Calculated properties

formula; space group; functional; remark; result; experiment
SnGe7; P-4m2; LDA; without LO-TO splitting; highest phonon wavenumber at q = 0 (without LO–TO splitting) 279 cm-1; Ge0.875Sn0.125 (alloy, diamond cubic, biaxially strained, Fd-3m): highest zone-centre phonon 295 cm⁻¹ (film, 125 K, Raman spectroscopy)
Cs2HfCl8; #12; r²SCAN+rVV10; -; "average partial charge on cesium by Bader partitioning 0.89 e; average partial charge on hafnium by Bader partitioning 2.50 e; average partial charge on chlorine by Bader partitioning -0.54 e"; -